First-principles data

- BiLa4P2Te in P2/m: r²SCAN+SOC D(E) averaged from about 0.4 eV below to about 0.4 eV above E_F 0.344 states/eV per atom
- SnSi2Ge3C2 in Pmm2: DFT-HSE06 D(E) averaged from about 0.4 eV below to about 0.4 eV above E_F 0.220 states/eV per atom
- TiTa2HfO8 in Cm, neutral O vacancy (V_{O}) (site 7 of 8), 36-atom cell: optB88-vdW (remark: doubtful: the average over energy may be far from the value at the Fermi level itself, and can even change the other way) D(E) averaged from about 0.4 eV below to about 0.4 eV above E_F 0.289 states/eV per atom
- Ba2Ti2O5 in P4/mmm, neutral Ba vacancy (8-fold site), 36-atom cell: DFT-HSE06 D(E) averaged from about 0.4 eV below to about 0.4 eV above E_F 0.284 states/eV per atom
- Sn2Ir2Ba in Cmme, Ga replacing Sn (Ga_{Sn}) (4-fold site), 1 in 12: DFT-r2SCAN D(E) averaged from about 0.4 eV below to about 0.4 eV above E_F 0.536 states/eV per atom
- MnRhCoGa in F-43m, Fe substituting for Mn, 1 in 8: DFT-r2SCAN D(E) averaged from about 0.4 eV below to about 0.4 eV above E_F 0.601 states/eV per atom, spin polarization ratio near the Fermi energy -2.09 %, total spin magnetic moment of the cell 36.79 Bohr magnetons, largest on-site spin moment 3.514 Bohr magnetons
- Au3Ni in C2/m, Pd replacing Ni (Pd_{Ni}), 1 in 8: DFT-r2SCAN D(E) averaged from about 0.4 eV below to about 0.4 eV above E_F 0.636 states/eV per atom
- Al13Co4 in Pnnm, Ga replacing Al (Ga_{Al}) (site 8 of 15), 1 in 78: DFT (LDA) D(E) averaged from about 0.4 eV below to about 0.4 eV above E_F 0.317 states/eV per atom
- FeZn2 in Pnma: DFT-PBEsol D(E) averaged from about 0.4 eV below to about 0.4 eV above E_F 0.545 states/eV per atom, spin polarization ratio near the Fermi energy -35.98 %, largest on-site spin moment 2.198 Bohr magnetons
- Cr3V2 in I4/mmm, Zr replacing vanadium (Zr_{V}), 1 in 10: DFT-PBEsol D(E) averaged from about 0.4 eV below to about 0.4 eV above E_F 0.845 states/eV per atom
- Zn4Au4Y2CaSr in C2/m: DFT-r2SCAN (remark: doubtful: the average over energy may be far from the value at the Fermi level itself, and can even change the other way) D(E) averaged from about 0.4 eV below to about 0.4 eV above E_F 0.582 states/eV per atom
- Cr5Ti3 in Im-3m: PBEsol+SOC D(E) averaged from about 0.4 eV below to about 0.4 eV above E_F 1.400 states/eV per atom, largest on-site spin moment 0.633 Bohr magnetons, maximum absolute local orbital moment 0.008 Bohr magnetons
- Hf3VO8 in C2/m, S substituting for O (site 3 of 3), 1 in 32: DFT-PBEsol D(E) averaged from about 0.4 eV below to about 0.4 eV above E_F 0.273 states/eV per atom, spin polarization ratio near the Fermi energy 97.16 %, total spin magnetic moment of the cell 4 Bohr magnetons, largest on-site spin moment 0.940 Bohr magnetons
- CoPt in P-1: WC D(E) averaged from about 0.4 eV below to about 0.4 eV above E_F 1.120 states/eV per atom, spin polarization ratio near the Fermi energy -55.11 %, largest on-site spin moment 1.835 Bohr magnetons [experiment: CoPt (P4/mmm): ordered moment = 1.7 μB (powder, for Co, neutron diffraction)]
- In8Co in P31m, Mg replacing In (Mg_{In}) (next to 9 In), 1 in 24: vdW-DF-cx D(E) averaged from about 0.4 eV below to about 0.4 eV above E_F 0.552 states/eV per atom
- Ag5MgCa in I-4m2, Au replacing Mg (Au_{Mg}), 1 in 4: DFT-HSE06 D(E) averaged from about 0.4 eV below to about 0.4 eV above E_F 0.283 states/eV per atom
- Sr3NbAl2O9 in P-3m1: DFT-PBEsol D(E) averaged from about 0.4 eV below to about 0.4 eV above E_F 0.346 states/eV per atom
- Ga6InSb5As2 in R3m: DFT-PBEsol D(E) averaged from about 0.4 eV below to about 0.4 eV above E_F 0.052 states/eV per atom
- Al3Co2Fe in I4/mmm, I4/mmm order with 67% unlike pairs: DFT-HSE06 D(E) averaged from about 0.4 eV below to about 0.4 eV above E_F 0.205 states/eV per atom
- V2WNbS8 in Pmm2: OFR2 D(E) averaged from about 0.4 eV below to about 0.4 eV above E_F 0.370 states/eV per atom, spin polarization ratio near the Fermi energy -26.81 %, largest on-site spin moment 1.155 Bohr magnetons
- Mo3ReS2Se4Te2 in P3m1: r²SCAN+D3(BJ) D(E) averaged from about 0.4 eV below to about 0.4 eV above E_F 0.233 states/eV per atom
- Heusler Co2FeGe in Fm-3m: r²SCAN+rVV10 D(E) averaged from about 0.4 eV below to about 0.4 eV above E_F 0.237 states/eV per atom, spin polarization ratio near the Fermi energy 26.13 %, largest on-site spin moment 3.142 Bohr magnetons
- Nb3ZrC3 in R3m: r²SCAN+SOC D(E) averaged from about 0.4 eV below to about 0.4 eV above E_F 0.520 states/eV per atom
- Ca2NiPtGa in Cm: r²SCAN-L D(E) averaged from about 0.4 eV below to about 0.4 eV above E_F 0.512 states/eV per atom, excess enthalpy over a mechanical mixture of Immm Ca2Ni2Ga and Immm Ca2Pt2Ga -16.64 meV/atom